{"formula": "C10H7F2N3O", "sg": "P-1, no. 2", "case": "P = 1 GPa", "xc": "HSE06+D3", "unit cell dimension a [angstrom]": 4.624, "length of lattice vector b [angstrom]": 9.597, "c-axis length [angstrom]": 10.30, "ρ [g cm⁻³]": 1.690, "⟨dNN⟩ [angstrom]": 1.185, "smallest first-neighbour distance of nitrogen [angstrom]": 1.317}
{"formula": "C4H3Cl2NS", "sg": "P2_1/c, no. 14", "case": "P = 1.5 GPa", "xc": "r2SCAN+D3(BJ)", "unit cell dimension a [angstrom]": 3.953, "length of lattice vector b [angstrom]": 16.37, "c-axis length [angstrom]": 8.791, "ρ [g cm⁻³]": 1.964, "⟨dNN⟩ [angstrom]": 1.329, "smallest first-neighbour distance of nitrogen [angstrom]": 1.296, "expt.": "C4H3Cl2NS (P21/c): a = 4.243, b = 17.151, c = 9.164 Å (single crystal, 293 K, single-crystal X-ray diffraction, on the paper's own axes)"}
{"formula": "Cs2AuCl", "sg": "R-3m, no. 166", "xc": "hybrid DFT (HSE06)", "unit cell dimension a [angstrom]": 5.094, "c-axis length [angstrom]": 25.32, "ρ [g cm⁻³]": 4.361, "⟨dNN⟩ [angstrom]": 3.583}
{"formula": "vanadium pentasulfide (V2S5)", "sg": "P2_1/m, no. 11", "case": "(001) biaxial strain, ε = +0.5%", "xc": "r2SCAN+D3(BJ)", "unit cell dimension a [angstrom]": 7.555, "length of lattice vector b [angstrom]": 4.486, "c-axis length [angstrom]": 8.347, "ρ [g cm⁻³]": 3.080, "⟨dNN⟩ [angstrom]": 2.151, "smallest first-neighbour distance of vanadium [angstrom]": 2.025, "expt.": "unstrained V2S5 (phase not stated): density = 3 g/cm³ (288 to 298 K)"}
{"formula": "Cs2SiS3", "sg": "C2/m, no. 12", "case": "under uniaxial strain of +2% in the [100] direction", "xc": "hybrid DFT (HSE06)", "unit cell dimension a [angstrom]": 14.22, "length of lattice vector b [angstrom]": 7.205, "c-axis length [angstrom]": 10.18, "ρ [g cm⁻³]": 3.105, "⟨dNN⟩ [angstrom]": 2.576, "smallest first-neighbour distance of sulfur [angstrom]": 2.073}
{"formula": "chalcopyrite CuBS2", "case": "Cd on the B site, sublattice concentration 1/10", "xc": "DFT (r2SCAN)", "unit cell dimension a [angstrom]": 5.024, "c-axis length [angstrom]": 9.328, "average nearest-neighbor distance at the 4-coordinate dopant site [angstrom]": 2.411, "volume change per atom [%]": 4.652}
{"formula": "YInSe3", "sg": "P21/m", "xc": "DFT-PBEsol", "unit cell dimension a [angstrom]": 7.226, "length of lattice vector b [angstrom]": 4.133, "c-axis length [angstrom]": 10.22, "ρ [g cm⁻³]": 4.973, "⟨dNN⟩ [angstrom]": 2.656, "interaxial angle β in the conventional cell [deg]": 105.4}
{"formula": "Sc2S2Te", "sg": "Immm, no. 71", "case": "(100) biaxial strain, ε = +3%", "xc": "DFT (r2SCAN)", "unit cell dimension a [angstrom]": 3.855, "length of lattice vector b [angstrom]": 5.245, "c-axis length [angstrom]": 13.01, "ρ [g cm⁻³]": 3.555, "⟨dNN⟩ [angstrom]": 2.637, "smallest first-neighbour distance of sulfur [angstrom]": 2.562}
{"formula": "nickel phosphorus trisulfide (NiPS3)", "sg": "C2/m, no. 12", "xc": "r2SCAN0", "unit cell dimension a [angstrom]": 5.859, "length of lattice vector b [angstrom]": 10.149, "c-axis length [angstrom]": 6.954, "lattice angle β [deg]": 106.54, "expt.": "a = 5.81 Å (on the paper's own axes)"}
{"formula": "8H-zinc sulfide", "case": "Hg on the Zn site (site 2 of 4), with 3.12% mercury", "xc": "hybrid DFT (HSE06)", "unit cell dimension a [angstrom]": 3.847, "c-axis length [angstrom]": 25.14, "average nearest-neighbor distance at the 4-coordinate dopant site [angstrom]": 2.506, "volume change per atom [%]": 0.861}
{"formula": "ZrPtPdIn", "sg": "F-43m", "xc": "DFT (r2SCAN)", "unit cell dimension a [angstrom]": 6.593}
{"formula": "ytterbium(II) chloride (YbCl2)", "sg": "Pbca, no. 61", "xc": "DFT (r2SCAN)", "unit cell dimension a [angstrom]": 6.631, "length of lattice vector b [angstrom]": 12.954, "c-axis length [angstrom]": 6.883, "expt.": "a = 6.7, b = 13.18, c = 6.96 Å (diffraction, on the paper's own axes)"}
{"formula": "InGa2B2Sb5", "sg": "R3m, no. 160", "case": "P = 1.5 GPa", "xc": "DFT (r2SCAN)", "unit cell dimension a [angstrom]": 4.104, "c-axis length [angstrom]": 51.43, "ρ [g cm⁻³]": 5.876, "⟨dNN⟩ [angstrom]": 2.441, "average Sb-site bond length (first coordination sphere) [angstrom]": 2.501}
{"formula": "GdIr2", "sg": "Fd-3m", "xc": "AM05", "unit cell dimension a [angstrom]": 7.501, "expt.": "a = 7.55 Å (C15 Cu2Mg type)"}
{"formula": "LaYTa2O8", "sg": "P2, no. 3", "xc": "DFT (r2SCAN)", "unit cell dimension a [angstrom]": 5.216, "length of lattice vector b [angstrom]": 5.604, "c-axis length [angstrom]": 5.404, "ρ [g cm⁻³]": 7.595, "⟨dNN⟩ [angstrom]": 1.993, "interaxial angle β in the conventional cell [deg]": 96.58}
{"formula": "In2Ga2Al3As7", "sg": "R3m", "xc": "DFT (r2SCAN)", "unit cell dimension a [angstrom]": 4.098, "c-axis length [angstrom]": 70.41, "ρ [g cm⁻³]": 4.741, "⟨dNN⟩ [angstrom]": 2.476}